AgCu$_2$Sn$_2$ (space group No. 187) was studied in r2SCAN+rVV10, where its volume per atom equals 19 Å3/atom.

Zr$_2$FeRh (space group No. 123) was studied in DFT (r2SCAN), where its volume per atom equals 17 Å3/atom.

Within DFT (r2SCAN), ordered Sc$_{0.75}$Ga$_{0.25}$N (space group No. 65) ((010) plane strained biaxially by -1%) is found to have a volume per atom of 11 Å3/atom.

Within PET-OMat-S (machine-learned potential), ordered Cd$_{0.25}$Zn$_{0.75}$Se$_{0.25}$Te$_{0.25}$S$_{0.5}$ (space group No. 25) is found to have a volume per atom of 25 Å3/atom.

Within r2SCAN+rVV10, ordered Cd$_{0.2}$Zn$_{0.8}$Se (space group No. 82) is found to have a volume per atom of 24 Å3/atom.

ordered Ta$_{1.5}$Nb$_{2.5}$Al$_{0.5}$Ga$_{0.5}$Ge (space group No. 1) was studied in HSE12s, where its volume per atom equals 17 Å3/atom.

Ac$_2$Pa$_2$O$_7$ (space group No. 227) was studied in DFT (r2SCAN), where its volume per atom equals 17 Å3/atom.

Within PBE0, FeSO4 (space group Pnma) is found to have a volume per atom of 12 Å3/atom. As measured, FeSO4 (Pnma) has a volume of 11.81 Å³/atom (293 K, diffraction).

orthorhombic ZnSnN$_2$ (space group No. 33) was studied in hybrid DFT (HSE06), where its volume per atom equals 13 Å3/atom.

Mn$_2$Au$_3$Sb$_3$ (space group No. 123) was studied in r2SCAN+rVV10, where its volume per atom equals 21 Å3/atom.

Within DFT (r2SCAN), Ta4GeP (space group P4/mcc) is found to have a volume per atom of 16 Å3/atom.

Within hybrid DFT (HSE06), SnCd$_3$STe$_3$ (space group No. 156) is found to have a volume per atom of 34 Å3/atom.

Within DFT (r2SCAN), LaAuZn2 (space group R3m) is found to have a volume per atom of 22 Å3/atom.

Within TM, KMgAsO$_4$ (space group No. 82) is found to have a volume per atom of 17 Å3/atom.

Bi$_2$TiO$_5$ (space group No. 36) was studied in r2SCAN0, where its volume per atom equals 15 Å3/atom.

W$_2$VS$_3$Se$_3$ (space group No. 8) ((100) plane strained biaxially by +3%) was studied in r2SCAN+D3(BJ), where its volume per atom equals 20 Å3/atom.

MgLaNi2As2 (space group P-3m1) was studied in DFT (r2SCAN), where its volume per atom equals 17 Å3/atom.

Pd$_4$SnSb (space group No. 62) was studied in DFT (r2SCAN), where its volume per atom equals 17 Å3/atom.

Within hybrid DFT (HSE06), NaSnF$_2$Br (space group No. 11) is found to have a volume per atom of 21 Å3/atom.

Within DFT (r2SCAN), FeCu$_3$Zn$_4$ (space group No. 123) is found to have a volume per atom of 12 Å3/atom.

Sr4AlBi4 (space group P42/nmc, tetragonal) was studied in r2SCAN+rVV10, where its volume per atom equals 36 Å3/atom.

Hf$_2$NbZn$_6$ (space group No. 191) was studied in DFT (r2SCAN), where its volume per atom equals 16 Å3/atom.

Within DFT (r2SCAN), TiMoN$_2$ (space group No. 59) is found to have a volume per atom of 10 Å3/atom.

ordered Sn$_{0.25}$Si$_{0.375}$Ge$_{0.375}$ (space group No. 6) was studied in vdW-DF3-opt2, where its volume per atom equals 25 Å3/atom.

K$_2$PdS (space group No. 67) was studied in hybrid DFT (HSE06), where its volume per atom equals 29 Å3/atom.

Within DFT (r2SCAN), Ga$_2$O$_3$ (space group No. 36) is found to have a volume per atom of 14 Å3/atom. When Ga2O3 (C2/m) is measured, the volume is 10.44 Å³/atom (273 K, diffraction).

Within DFT-PBEsol, TiO$_2$(B) (space group No. 12) (+0.5% uniaxial strain parallel to [100]) is found to have a volume per atom of 12 Å3/atom. When unstrained TiO2 (P42/mnm) is measured, the volume is 10.39 Å³/atom (diffraction).

Ca2Y2In3 (space group R-3m) was studied in DFT (r2SCAN), where its volume per atom equals 30 Å3/atom.

Within DFT (r2SCAN), Hf$_6$ZnSn$_2$ (space group No. 189) is found to have a volume per atom of 21 Å3/atom.

cubic HfO$_2$ was studied in DFT-PBEsol, where its volume per atom equals 11 Å3/atom. As measured, HfO2 (Fm-3m) has a volume of 11.15 Å³/atom (diffraction).

Ca$_2$MgPd$_2$ (space group No. 12) was studied in r2SCAN+D3(BJ), where its volume per atom equals 22 Å3/atom.

ordered KBa$_{0.5}$Sr$_{0.5}$Sb (space group No. 115) was studied in SCAN+rVV10, where its volume per atom equals 44 Å3/atom.